DFT results

Boltzmann equation in r2SCAN predicts that ZnInGaO4 [R3m] has a proportion of κ<sub>L</sub> due to wave-like phonon tunnelling at 300 K (Boltzmann equation, r2SCAN) of 0.99 %, a lattice thermal conductivity anisotropy ratio κ<sub>max</sub>/κ<sub>min</sub> at 300 K (BTE, r2SCAN) of 1.51, a smallest eigenvalue of the κ<sub>L</sub> tensor at 300 K (r2SCAN-BTE) of 16.75 W/m·K, an average phonon linewidth-to-frequency ratio at 300 K from the Boltzmann transport equation with r2SCAN of 1.37 % and an average κ<sub>L</sub> at 300 K (BTE, r2SCAN) of 22.39 W/m·K.
r2SCAN+rVV10 predicts that Ni(001) on top of Sr<sub>2</sub>TiO<sub>4</sub>(001) (remark: this method failed a lab check: a work of adhesion's change between two substrates) has a separation work of 1.23 J m⁻², a W<sub>adh</sub> (upper limit 2 × metal surface energy) of 1.23 J m⁻² and a wetting angle θ of 125 degrees.
r2SCAN meta-GGA gives AuNiLa<sub>2</sub> [P2<sub>1</sub>/m] an average net Bader charge per La atom of 1.32 e, an average net Bader charge per Ni atom of -1.15 e and an average net Bader charge per Au atom of -1.50 e.
r2SCAN+rVV10 predicts that P2<sub>1</sub>/m Nb<sub>2</sub>Se<sub>3</sub>(10-1) grown on Fm-3m Al(110) has an ideal work of separation (W<sub>sep</sub>) of 0.852 J m⁻², a minimum interfacial distance of 2.50 Å and a contact potential difference of 0.622 eV.
r2SCAN with HSE06 band edges gives substitutional Y on the Th site in ThNF [R-3m] (under the most favorable growth conditions for the defect) a defect formation energy E^f for a mid-gap Fermi level of 0.42 eV.
r2SCAN+rVV10 predicts that I4/mmm Cs<sub>2</sub>HgO<sub>2</sub>(001) grown on Fm-3m SrSe(100) has an ideal work of separation (W<sub>sep</sub>) of 0.507 J m⁻², a minimum interfacial distance of 2.68 Å and an interface dipole (ID) of -3.55 eV.
r2SCAN meta-GGA gives Sn<sub>2</sub>O [Ibam] a ρ of 6.90 g/cc, a formation energy with respect to competing phases of 292 meV per atom, an atomisation energy per atom of 3.76 eV atom⁻¹ and a density of states at the Fermi level of 0.28 per eV per atom.
r2SCAN+rVV10 with HSE06 band edges predicts that an As antisite on the Ag site in AgRb<sub>2</sub>As<sub>3</sub>Se<sub>6</sub> [P2<sub>1</sub>/c] (remark: further charges may be stable) has a ZPL position for electron capture by a center of charge +2 of 1.50 eV, an E<sub>rel</sub> (e⁻ capture at q = +2) of 0.53 eV, a ⟨ħω⟩ (e⁻ capture, initial q = +2) of 11 meV, a lower-bound estimate of the Huang–Rhys parameter S for electron trapping in charge state +2 of 47.3, a classical activation energy for non-radiative electron capture by a centre of charge +2 of 0.45 eV and an emission maximum assuming radiative electron capture by a center of charge +2 of 0.97 eV.
r2SCAN+U gives PbMnS<sub>2</sub>O<sub>8</sub> [P4<sub>3</sub>2<sub>1</sub>2] a magnetization M of 0.0 μ_B/atom.
r2SCAN meta-GGA gives In<sub>2</sub>MgSr<sub>2</sub>N<sub>4</sub> [C2/m] a ρ of 5.50 g/cc, a formation energy with respect to competing phases of 57 meV per atom, an atomisation energy per atom of 3.82 eV atom⁻¹ and a density of states at the Fermi level of 0.06 per eV per atom.
BLYP predicts that GaTi<sub>2</sub>N [P6<sub>3</sub>/mmc] has a heat of formation of -1.1 eV atom⁻¹.
r2SCAN meta-GGA gives ScBiBa<sub>2</sub>O<sub>6</sub> [Fm-3m] a high-frequency edge of the phonon DOS of 713 cm-1, a first moment of the normalized phonon density of states of 276 cm-1, a Debye temp. (from avg. phonon frequency) of 530 K, a widest phononic band gap of 109 cm-1, a ZPE of 51.4 meV per atom and a heat capacity per unit mass at constant volume and 298 K of 0.335 kJ/(kg K).
r2SCAN+U predicts that Mo<sub>2</sub>P<sub>3</sub>O<sub>12</sub> [P1] has a magnetization M of 0.2 μ_B/atom.
r2SCAN meta-GGA predicts that Ga<sub>5</sub>ZnLa<sub>6</sub> [Immm] has a real relative permittivity (n² − k²) at 633 nm of -1.5 and an imaginary permittivity ε″ at 633 nm of 25.
DFT (PBEsol) predicts that ordered In<sub>0.2</sub>Al<sub>0.8</sub>Sb<sub>0.2</sub>As<sub>0.8</sub> [R3m] has a softest optical mode frequency at q = 0 (negative if unstable) of 36.63 cm-1.
rev-vdW-DF2 gives 4H-SnS<sub>2</sub> (P = 4 GPa) a softest optical mode frequency at q = 0 (negative if unstable) of 43.87 cm-1, an average lattice thermal conductivity at 300 K of 10.82 W/m·K, a κ<sub>L</sub> (⊥ c, 300 K) of 14.01 W/m·K, a c-axis component of the lattice thermal conductivity tensor at 300 K of 4.433 W/m·K and a directionally averaged lattice thermal conductivity at 300 K without isotope scattering of 11.18 W/m·K. Measurements on SnS2 (P-3m1) find a thermal conductivity of 3.45 W/(m K) (nanostructure, 16 nm, in the basal plane, 295 K, microfabricated thermoelectric measurement platform).
r2SCAN+D3(BJ) gives 1T-TiS<sub>2</sub> ([11-20]–[1-100] shear strain: +1.12%) (remark: without LO-TO splitting) a maximum zone-center phonon frequency (no LO-TO splitting) of 380 cm-1.
r2SCAN+rVV10 predicts that I-42d AgAlS<sub>2</sub>(101) grown on I4/mmm Rb<sub>2</sub>HgO<sub>2</sub>(001) has an ideal work of separation (W<sub>sep</sub>) of 0.313 J m⁻², a minimum interfacial distance of 2.21 Å and an interface dipole (ID) of 1.82 eV.
r2SCAN meta-GGA gives Y<sub>4</sub>SbPS<sub>2</sub> [P2/m] an Y 4d PDOS per atom integrated over occupied states of 2.1, a Sb 5s PDOS per atom integrated over occupied states of 1.4, a barycentre of the filled part of the Sb 5s band referenced to the Fermi energy of -9.90 eV, a Sb 5p PDOS per atom integrated over occupied states of 3.8, a barycentre of the filled part of the Sb 5p band referenced to the Fermi energy of -2.87 eV and a P 3p PDOS per atom integrated over occupied states of 4.0.
r2SCAN meta-GGA predicts that PuCe<sub>2</sub>Ca<sub>3</sub>N<sub>6</sub> [C2/m] has an E_above_hull of 0.0 meV per atom, an atomisation energy per atom of 5.34 eV atom⁻¹, a ρ of 6.51 g/cc and a ΔE<sub>f</sub> with SOC of -1.510 eV atom⁻¹.
r2SCAN+rVV10 predicts that Sn<sub>4</sub>AsTe<sub>3</sub> [P4/mmm] has a Sn 5s PDOS per atom integrated over occupied states of 1.8, a barycentre of the filled part of the Sn 5s band referenced to the Fermi energy of -6.27 eV, a Sn 5p PDOS per atom integrated over occupied states of 2.0, an As 4s PDOS per atom integrated over occupied states of 1.7, a barycentre of the filled part of the As 4s band referenced to the Fermi energy of -10.41 eV and an As 4p PDOS per atom integrated over occupied states of 3.6.
PET-OMat-S (machine-learned potential) gives HfTiGe4 [Amm2] (-2.4% biaxial strain in the (001) plane) an average volume per atom of 17 Å³ per atom.
r2SCAN+rVV10 predicts that SnAg<sub>2</sub>Te<sub>3</sub> [Fdd2] has an elastic modulus c<sub>44</sub> of 16.6 GPa, an elastic modulus c<sub>55</sub> of 17.4 GPa and an elastic modulus c<sub>66</sub> of 7.1 GPa.
r2SCAN meta-GGA predicts that Ga<sub>22</sub>ZnZrAs<sub>24</sub> [I-4m2] has a magnetization M of 0.0 μ_B/atom.